Simulation summary

MnK2Cl6 [Fm-3m, no. 225] by r²SCAN+U+rVV10 → ΔEf -1.64 eV/atom
P5Cl3O10 [R3, no. 146] by r²SCAN+D4 → ΔEf -1.79 eV/atom
MnFeO(AsO4) [C2/c] by r2SCAN → ΔEf -1.61 eV/atom
YPtP [P63/mmc] by r2SCAN → ΔEf -1.51 eV/atom
Sn2Cu3Ag3 [P-6m2, no. 187] by PBEsol → ΔEf 0.04 eV/atom
SnAs2S [Pmn2_1, no. 31] by r²SCAN+rVV10 → ΔEf -0.23 eV/atom
RbLiN2O6 [P1, no. 1] by r2SCAN → ΔEf -1.00 eV/atom
GaOsCe [C2/m, no. 12] by r2SCAN → ΔEf -0.49 eV/atom
IBr2Cl5 [P1, no. 1] by rVV10 → ΔEf -0.23 eV/atom
MoSc2C2N [P-3m1, no. 164] by r2SCAN → ΔEf -1.02 eV/atom
NbBiRa2O6 [I4/m, no. 87] by r2SCAN → ΔEf -2.64 eV/atom
NbTa3C4 [I4/mmm, no. 139] by PBEsol → ΔEf -0.67 eV/atom
Al2CuPt [P-6m2, no. 187] by LDA → ΔEf -0.44 eV/atom
RuGaAl [P4/nmm] by r2SCAN → ΔEf -0.56 eV/atom
VNbHgO6 [Cm, no. 8] by r²SCAN+D4 → ΔEf -2.22 eV/atom
Au3Pt2Ca [P6/mmm, no. 191] by r2SCAN → ΔEf -0.44 eV/atom
Ti3Te [Pm-3m, no. 221] by PBEsol → ΔEf -0.34 eV/atom
Pd4Th3 [R-3, no. 148] by r2SCAN → ΔEf -0.82 eV/atom
MgAsBr2 [P-3m1, no. 164] by r²SCAN+rVV10 → ΔEf -1.26 eV/atom
zinc-blende BP [F-43m] by PBE+D3 → ΔEf -0.46 eV/atom; vs measured: formation enthalpy = -115 kJ/mol (from β-rhombohedral boron and white phosphorus, at 298 K, by fluorine combustion calorimetry)
Ga3AsSe2 [P3m1, no. 156] by r²SCAN+D4 → ΔEf -0.57 eV/atom
Se [P-3m1, no. 164] by r²SCAN+D4 → ΔEf 0.21 eV/atom; vs measured: Se (amorphous, vitreous): formation enthalpy = 5 kJ/mol (298 K, relative to gray Se)
VWGeSi3 [P4mm, no. 99] by PET-OMat-S (machine-learned potential) → ΔEf -0.28 eV/atom
hcp Cd by r2SCAN → ΔEf 0.00 eV/atom; vs measured: Cd (α): formation enthalpy = -0.14 kcal/mol